Computed values

ZrIrGa (Pnma, orthorhombic) / r²SCAN / unscreened plasma energy of free electrons 4.06 eV / least unscreened plasma energy over polarisations 3.25 eV / lowest plasmon 16.77 eV / sunlight absorbed by an opaque piece 42 % / daylight through a 10 nm film 24 % / width of hyperbolic range 0.00 eV
cubic BaF2 (Fm-3m), -0.8% biaxial strain in the (110) plane / GGA-PBEsol / lowest optical phonon at the zone centre (negative if imaginary) 183.7 cm⁻¹ / mean lattice thermal conductivity at 300 K 7.112 W/(m K) / mean lattice thermal conductivity at 300 K with a single isotope of each element 7.130 W/(m K) [expt.: unstrained BaF2 (cubic, Fm-3m): thermal conductivity = 11.7 W/(m K) (286 K)]
CsCuO₂ (R3̄, rhombohedral) / r²SCAN+U / formation energy -0.93 eV/atom
CrIrF₆ (R3̄, rhombohedral), evaluated at temperature T = 300 K / r²SCAN+U / cubic forces at classical thermal displacements percent of harmonic 17 / four phonon percent of heat carrying phonons scattering 7 / tunnelling percent of conductivity 2
Sr₂I₃Br (C2/m, monoclinic) / r²SCAN+rVV10 shifted to the HSE06 gap / refractive index at long wavelengths 1.88 / electronic permittivity 3.52 / refractive index at 589 nm 1.92 / birefringence at long wavelengths 0.015 / birefringence at 589 nm 0.017 / Abbe number 26
BN (F-43m), Be on B's site next to Si on B's site / HSE / binding energy (positive if they attract) (Be_B(-1) + Si_B(+1) → Be_B–Si_B(0)) 0.87 eV
NaIO2F2 (Cmcm) / r²SCAN / formation energy -1.51 eV/atom [expt.: formation enthalpy = -848.7 kJ/mol, or -1.466 eV/atom (298 K, solution calorimetry)]
Sc₅As₂Se₂ (Cmce, orthorhombic) / r²SCAN / magnetic moment 0.00 μB/atom
Rb₂MgZn₂Si₂H₁₀ (C2/m, monoclinic) / r²SCAN / density 2.36 g/cm³ / energy above competing phases 31 meV/atom / cohesive energy 2.44 eV/atom
Cu2ZnSiS4 (Pmn21), Si on Zn's site / r²SCAN with HSE06 band edges / zero phonon line (electron capture at charge +1) 1.57 eV / relaxation energy (electron capture at charge +1) 0.51 eV / mean phonon energy (electron capture at charge +1) 35 meV / lower bound on the Huang Rhys factor (electron capture at charge +1) 14.7 / classical barrier to nonradiative capture (electron capture at charge +1) 0.55 eV / emission peak if radiative (electron capture at charge +1) 1.06 eV
Ba(BF4)3 (P63/m) / r²SCAN / electrons per atom (filled shells, Ba 5p) 6.0 / band centre from the Fermi level (filled shells, Ba 5p) -8.32 eV / electrons per atom (filled shells, B 2p) 0.8 / band centre from the Fermi level (filled shells, B 2p) -4.17 eV / electrons per atom (filled shells, F 2p) 5.5 / band centre from the Fermi level (filled shells, F 2p) -1.99 eV
K₂FeP₂O₇ (P4̄2₁m, tetragonal) / r²SCAN+U shifted to the HSE06 gap / refractive index at long wavelengths 1.57 / electronic permittivity 2.45 / refractive index at 589 nm 1.58 / birefringence at long wavelengths 0.011 / birefringence at 589 nm 0.011 / Abbe number 62
Pb₃Nb₄O₁₃ (R3m, rhombohedral) / r²SCAN / field gradient Vzz (Pb) -52.3 ×10²¹ V/m² / field gradient's asymmetry (Pb) 0.30
film of rock-salt NaI (100) on cubic Li₂AgSb (110) / r²SCAN+rVV10 with HSE06 band edges / valence offset (film less substrate) -3.78 eV / conduction offset (film less substrate) 0.0275 eV
PdCu₃Al₂ (C2/m, monoclinic) / r²SCAN / colour CIELAB (L*) 78 / colour CIELAB (a*) 7 / colour CIELAB (b*) 2 / colour CIELAB (C*) 7
MgPd3O6 (Cmmm) / r²SCAN / hole Frohlich coupling 0.673 / hole polaron binding 28 meV / hole polaron mass 1.7 m_e / mean longitudinal polar phonon 43 meV
CaMg2AsP (P3m1) / r²SCAN / volume 22.4 Å³/atom
cinnabar (mercury sulfide), +1.5% strain along the [0001] axis, no transverse cell relaxation / GW (G0W0@HSE06) / calculated smallest direct gap 2.741 eV [expt.: unstrained HgS (red HgS, P3121): band gap = 2.1 eV]
PdTl2Br6 (Fm-3m) / r²SCAN / mean distance to the nearest neighbour 2.740 Å / lattice constant a 10.30 Å / mean distance from the Br site to its first shell of neighbours 2.481 Å
Y₄GePSe₂ (P2/m, monoclinic) / r²SCAN / band centre from the Fermi level (filled shells, P 3p) -3.25 eV / electrons per atom (filled shells, Se 4p) 4.7 / band centre from the Fermi level (filled shells, Se 4p) -4.60 eV
SrCaMgP₂ (Cmc2₁, orthorhombic) / HSE06 with spin–orbit coupling / undoped Seebeck coefficient (a, 900 K) -851 μV/K / undoped Seebeck coefficient (b, 900 K) -360 μV/K / undoped Seebeck coefficient (c, 900 K) 423 μV/K
Sc2Ti2CSb2 (I4/mmm), 121Sb Mössbauer spectrum / r²SCAN / isomer shift against InSb (Sb) 1.89 mm/s / quadrupole coupling (Sb) 0.29 mm/s / field gradient Vzz (Sb) -0.65 ×10²¹ V/m² / field gradient's asymmetry (Sb) 0.62
C₂₂H₃₄Co₂N₂O₂₀ (P1̄, triclinic), (100) face, terminated by O (out of CO) over half a plane of H, O, CO, half a plane of H, H, C (out of CO) and C / r²SCAN+rVV10 / tensile surface stress averaged over directions 0.1 N/m
Ba₃PbO₄ (Amm2, orthorhombic) / r²SCAN / volume 20.6 Å³/atom
BaWN₃ (P1, triclinic) / HSE / calculated least direct gap 2.47 eV / calculated band gap with spin-orbit coupling 2.19 eV / calculated least direct gap with spin-orbit coupling 2.33 eV
Sn (100) on an Al₂O₃ (0001) (corundum structure) substrate / r²SCAN+rVV10 (remark: this method failed a lab check: a work of adhesion's change between two substrates) / work of separation 0.67 J/m² / work of adhesion (at most twice the metal's surface energy) 0.67 J/m² / contact angle 83 degrees [expt.: Sn on Al2O3: work of adhesion = 0.204 J/m² (liquid metal, at metal's melting point)]
K₂Ni₂TeO₆ (C2/m, monoclinic) / r²SCAN+U shifted to the HSE06 gap / onset of direct absorption at 1 per μm 5.01 eV / calculated onset above band gap 0.83 eV / onset of direct absorption at 10 per μm 5.28 eV / direct absorption at 589 nm 0.00 per μm / efficiency of an ideal solar cell 0.5 μm thick by direct absorption 0.0 %
MgNi₂V₂O₈ (Cmce, orthorhombic) / r²SCAN / formation energy -2.26 eV/atom
Ti3Co2Rh (P4/mmm) / r²SCAN / elastic constant (C11) 260 GPa / elastic constant (C12) 139 GPa / elastic constant (C13) 126 GPa / elastic constant (C33) 290 GPa / elastic constant (C44) 82.1 GPa / elastic constant (C66) 82.9 GPa
sodium cadmium phosphate (Pnma, orthorhombic), evaluated at temperature T = 300 K / r²SCAN / cubic forces at classical thermal displacements percent of harmonic 14 / four phonon percent of heat carrying phonons scattering 8 / tunnelling percent of conductivity 13
CsRb₂CdH₅ (I4/mcm, tetragonal), cesium self-interstitial / HSE / transition level above valence band (+1/0) 3.33 eV / transition level below conduction band (+1/0) 0.46 eV
Mn₂PdPt (I4/mmm, tetragonal) / r²SCAN / shear modulus 83.2 GPa / Young's modulus 213 GPa / Poisson ratio 0.28 / density 11.6 g/cm³ / hydrostatic bulk modulus 161 GPa / universal anisotropy index 0.64